Simulation summary

calcium scandium oxide (CaSc2O4) [Cmcm] by r²SCAN -> volume per atom 11.8 A^3/atom [measured: CaSc2O4 (Pnma): volume 11.80 Å³/atom (diffraction)]
NaZr2TiF11 [C2/m] by r2SCAN+U -> ratio of bulk modulus to shear modulus 2.61, longitudinal speed of sound 5.44 km/s, transverse speed of sound 2.74 km/s, Debye-averaged speed of sound 3.07 km/s, ΘD 373 K, minimum lattice thermal conductivity κ_min 1.0 W m-1 K-1
Ba2P2TeO9 [P-1], O vacancy, site 2i at 0.47 0.7 0.81 by r2SCAN with HSE06 band edges (remark: further charges may be stable) -> zero-phonon line for hole capture in charge state 0 2.59 eV, ΔEb (classical, nonradiative hole capture, q = 0) 0.03 eV
a-Si–Mg–O–N (31 at.% Si, 8.7 at.% Mg, 39.2 at.% O and 21.1 at.% N) by r2SCAN with HSE06's shift (remark: a learned potential made the glass) -> calculated Tauc gap 5.34 eV, refractive index (633 nm) 1.717
NH4CH2O2N [Ibam] by r2SCAN+rVV10 -> effective mass of electrons along the crystallographic b axis 0.62 m0, electron effective mass along a 0.63 m0, electron effective mass along the c axis 0.73 m0
rutile NiF2 [P42/mnm] by PBEsol+U -> εs 5.2
Ca4MnTa3N8 [R-3m] by r2SCAN + SOC -> mL(Ta) with spins along the c direction -0.003 Bohr magnetons, orbital moment μL of Ta with magnetisation parallel to [210] -0.005 Bohr magnetons
CuAu5 [P4/mmm] by r²SCAN -> first-neighbor distance r(Cu–Au) 2.67 angstrom, minimum Au–Au interatomic distance 2.91 angstrom